[r2SCAN] Mn2AlCr3S8 in R-3m: rate of change of the band gap with pressure = -11.3 meV/GPa, calculated ∂Eg/∂(ln V) = 1.00 eV, calculated direct band gap deformation potential ∂Eg,dir/∂ln V = 3.30 eV, relative change in magnetic moment per unit volumetric strain, (dM/M)/(dV/V) = 0.29, K = 89.0 GPa
[PBEsol] ordered ZrIn₀.₅Al₀.₂₅Ga₀.₂₅ in Cmmm, No. 65, periodic 1/1 multilayer: volume = 20 A^3/atom
[r2SCAN] Sc3Ni2IrSn3 in P-62m: optical reflectivity R at 450 nm = 44 %, optical reflectivity R at 550 nm = 55 %, optical reflectivity R at 633 nm = 52 %, optical reflectivity R at 650 nm = 52 %
[r2SCAN] Pd₈Sb in I4/mmm, No. 139: shear modulus = 35.4 GPa, Young's modulus (Y) = 99.6 GPa, Poisson's ratio ν = 0.41, D_calc = 11.6 g/cm³, K = 176 GPa, universal elastic anisotropy index = 4.6
[r2SCAN+rVV10] F4̄3m TbNiSb(110) on a Pm3̄m SrTiO₃(110) substrate: work of separation (WoS) = 1.63 J/m^2, minimum atom–atom distance between film and substrate = 1.98 Å, interfacial dipole = -0.156 eV
[HSE06] Pt₂AuTe₃ in P3̄m1, No. 164, substitutional S on the Te site, 1 out of 18 (remark: doubtful: it includes the strain energy of another functional's geometry): substitution energy = 0.1 eV
[HSE06] Sn₂GeZnSe₄ in Pm, No. 6: calculated bandgap energy = 0.6 eV
[r2SCAN] TaRh₈ in I4/mmm, No. 139: bulk modulus B = 277 GPa
[r2SCAN+D4] Co3Al2Si3O12 in Ia-3d: volume = 9 A^3/atom [lab value: volume 9.40 Å³/atom (diffraction)]
[LDA] C₁₆H₁₀ZnN₄O₂ in P1̄, No. 2 (remark: doubtful): hole effective mass (harmonic mean over directions) = 2.767 m_0
[r2SCAN] BaAu₄Sn₆ in P6̄m2, No. 187: N_5d(EF) of Ba in states/(eV·Ba atom) = 0.28, N_5d(EF) of Au in states/(eV·Au atom) = 0.082, N_5s(EF) of Sn in states/(eV·Sn atom) = 0.096, N_5p(EF) of Sn in states/(eV·Sn atom) = 0.39
[r2SCAN+U] NiPO₄ in C2, No. 5: Ni 3d orbital occupancy per atom = 8.0, band center ε_3d − EF of occupied Ni states = -3.57 eV, P 3p orbital occupancy per atom = 1.0, band center ε_3p − EF of occupied P states = -5.37 eV, O 2p orbital occupancy per atom = 5.0, band center ε_2p − EF of occupied O states = -3.24 eV
[r2SCAN] Ta2Zn3Al3 in Pmmm: absorption cross section per unit volume of a small sphere in water from 400 to 700 nm = 13 μm²/μm³, absorption cross section per unit volume of a small sphere in water from 700 to 1350 nm = 7.5 μm²/μm³
[r2SCAN] Ca₃CdS₄ (110) in Pm3̄m, No. 221: E_surf = 0.7 J/m^2
[r2SCAN+U] Ca2FeSbO6 in P21/c, at 600 K: frequency at 50% cumulative lattice thermal conductivity for 100 nm grains = 89 cm-1, frequency at 90% cumulative lattice thermal conductivity for 100 nm grains = 258 cm-1
[PET-OMAD-S+D3(BJ) (machine-learned potential)] CaMg2Bi2 in P-3m1, at 2 GPa: volume = 27 A^3/atom [lab value: CaMg2Bi2 (P-3m1) at ambient pressure: volume 29.76 Å³/atom (diffraction)]
[r2SCAN+rVV10] Ca₆LaTe₈ in Fm3̄m, No. 225: band center ε_5p − EF of occupied Te states = -1.38 eV
[r2SCAN+U+rVV10] C₂₂H₃₄CoN₂O₂₀Zn in P1̄, No. 2: energy above the hull (EAH) = 106 meV atom⁻¹, D_calc = 1.84 g/cm³
[PBEsol] NbSe₃ in P2₁/m, No. 11: TCR at 300 K = 0.35 % per K, ρ(77 K) = 46 micro-ohm cm, lowest 8 nm nanowire resistivity among the three axes at 300 K = 140 micro-ohm cm, current-weighted average electron MFP ⟨ℓ⟩ at 300 K = 2.9 nm, τ_Drude (300 K) = 6.4 fs, electronic thermal conductivity LσT at 300 K (Wiedemann–Franz) = 2.9 W m-1 K-1
[r2SCAN] LiScCuAl in F4̄3m, No. 216: volume = 15 A^3/atom
[MPB, on r2SCAN with the gap of HSE06] BaPbTi₂O₆ in Amm2, No. 38: minimum pitch between two waveguides at 532 nm = 642 nm
[r2SCAN+rVV10] Ni5CuIn2 in R-3m: volume = 13 A^3/atom
[r2SCAN+rVV10 with HSE06 band edges] BaAs₂ in Pc, No. 7, substitutional P on the As site, under growth conditions most conducive to the defect, on the 2a site at (0.11, 0.49, 0.24): energy of defect formation with the Fermi level at the gap centre = 0.07 eV
[PBEsol] RbCrCl₃ (110) in C2/c, No. 15, 12.0 Å thick layer (remark: not the ground state): surface ionisation energy = 3.4 eV
[r2SCAN+rVV10] ordered K₀.₅Li₀.₅SbSe₂ in Cmcm, No. 63: K 3p orbital occupancy per atom = 6.0, band center ε_3p − E_VBM of occupied K states = -13.92 eV, Sb 5s orbital occupancy per atom = 1.9, band center ε_5s − E_VBM of occupied Sb states = -8.59 eV, Sb 5p orbital occupancy per atom = 2.4, Se 4p orbital occupancy per atom = 4.7
[PBEsol + spin-orbit coupling] BaAu₅ in P6/mmm, No. 191: plasma energy ħω_p along a = 3.5 eV, c-axis plasma frequency = 5.8 eV
[PBEsol] ZnAlBO₄ in I4̄, No. 82, +1.6% biaxial strain in (001), no Poisson relaxation: lowest optical-branch frequency at the BZ center (negative for an imaginary mode) = 170.2 cm-1, direction-averaged optical dielectric constant = 3.201, directionally averaged long-wavelength refractive index = 1.789, birefringence (ne − no) = -0.011
[r2SCAN + spin-orbit coupling] ZrNiRhPd in Pmmm, No. 47: Pd orbital moment for magnetization along the b axis = 0.006 Bohr magnetons
[HSE06] Cs4KCd3F12 in Im-3m: calculated Eg (one spin channel) = 6.69 eV
[r2SCAN] Cm₂H₄Te in R3̄m, No. 166: formation energy = -0.9 eV atom⁻¹
[HSE06] Sc₂Se₂S in C2/m, No. 12, substitutional N on the S site (remark: further charges may be stable): ε(+1/−1) − Ev = 0.05 eV, Ec − ε(+1/−1) = 1.48 eV
[LDA (VWN)] MoNi₃ in Pm3̄n, No. 223 (remark: doubtful: it includes the strain energy of another functional's geometry): energy per atom referenced to the Pmmn structure = 69.01 meV atom⁻¹